First-principles data

formula & space group & case & theory & result & experiment \\
\hline
half-Heusler TiCoSb & F-43m & - & HSE06 & calculated direct band gap 2.45 eV & - \\
Ge1 Na1 O5 Ta1 & C2/c & - & HSE06 & calculated direct band gap 5.13 eV & - \\
melilite-type Sr$_2$ZnSi$_2$O$_7$ & - & - & HSE06 & calculated direct band gap 6.24 eV & - \\
BaFe2(PO4)2 & P1 & - & HSE06 & calculated direct band gap 3.66 eV & BaFe2(PO4)2 (R-3): optical gap 1.5 eV (optical spectroscopy) \\
Ba3MoS6 & P1 & - & r2SCAN & calculated direct band gap 1.08 eV & - \\
tetragonal BiOCl & P4/nmm & r2SCAN+rVV10 optimized structure & LC-ωPBE & calculated direct band gap 9.06 eV & smallest direct gap 3.5 eV (298 K, optical absorption) \\
α-SrSiO$_3$ & C2/c & - & HSE06 & calculated direct band gap 6.48 eV; calculated fundamental gap including spin–orbit effects 6.43 eV & - \\
V2O(PO4)2 & Pnma & - & HSE06 & calculated direct band gap 2.58 eV & - \\
Te & P6$_3$mc & - & HSE06 & calculated direct band gap 0.37 eV; calculated fundamental gap including spin–orbit effects 0.18 eV; calculated lowest direct bandgap including spin-orbit interaction 0.21 eV & Te (P3121): band gap 0.33 eV (298 K); Te (trigonal): band gap 0.33 eV (thermal gap) \\
Ba$_2$LaBiO$_6$ (barium lanthanum bismuth oxide) & I4/m & - & HSE06 & calculated direct band gap 3.78 eV; calculated fundamental gap including spin–orbit effects 3.51 eV; calculated lowest direct bandgap including spin-orbit interaction 3.83 eV & Ba2LaBiO6 (C2/m): band gap 1.6 eV (optical absorption) \\
Na$_2$Mo$_2$O$_7$ (sodium molybdenum oxide) & P-1 & - & HSE06 & calculated direct band gap 4.68 eV & - \\
As1 H1 Na2 & I4mm & - & HSE06 & calculated direct band gap 1.72 eV; calculated fundamental gap including spin–orbit effects 1.64 eV & - \\
C4 Ni3 O12 Sr1 & R32 & - & HSE06 & calculated direct band gap 5.20 eV & - \\
C$_{33}$H$_{20}$ & I-4 & - & HSE06 & calculated direct band gap 4.24 eV; calculated fundamental gap including spin–orbit effects 4.22 eV & - \\
YCoF$_7$ (yttrium cobalt fluoride) & P2$_1$/c & - & HSE06 & calculated direct band gap 3.55 eV & - \\
C$_{11}$H$_{13}$Cl$_2$N$_3$O$_8$ & P2$_1$ & - & HSE06 & calculated direct band gap 3.73 eV; calculated fundamental gap including spin–orbit effects 3.65 eV & - \\
reidite (ZrSiO$_4$) & I4$_1$/a & - & HSE06 & calculated direct band gap 6.08 eV; calculated fundamental gap including spin–orbit effects 5.97 eV & ZrSiO4 (I41/amd): band gap 7.1 eV (estimate from synchrotron-excited luminescence spectra) \\
Lu7BiO12 & C2/c & - & HSE06 & calculated direct band gap 3.76 eV; calculated fundamental gap including spin–orbit effects 3.39 eV & - \\
LiMg6Zn3Be3ScS14 & Pm & - & HSE06 & calculated direct band gap 2.98 eV & - \\
A-site-ordered spinel LiFeCr$_4$O$_8$ & - & - & r²SCAN+U & calculated direct band gap 1.78 eV & - \\
Rb$_2$LiNbS$_4$ (rubidium lithium niobium sulfide) & P-1 & - & HSE06 & calculated direct band gap 3.30 eV; calculated fundamental gap including spin–orbit effects 3.25 eV & - \\
La$_2$ZnRuO$_6$ (lanthanum zinc ruthenium oxide) & P2$_1$/m & - & HSE06 & calculated direct band gap 1.86 eV & - \\
Ba$_2$IrF$_8$ (barium iridium fluoride) & C2/m & - & HSE06 & calculated direct band gap 2.19 eV & - \\
C$_{10}$H$_{11}$ClN$_2$OS & P-1 & - & HSE06 & calculated direct band gap 4.08 eV; calculated fundamental gap including spin–orbit effects 4.02 eV & - \\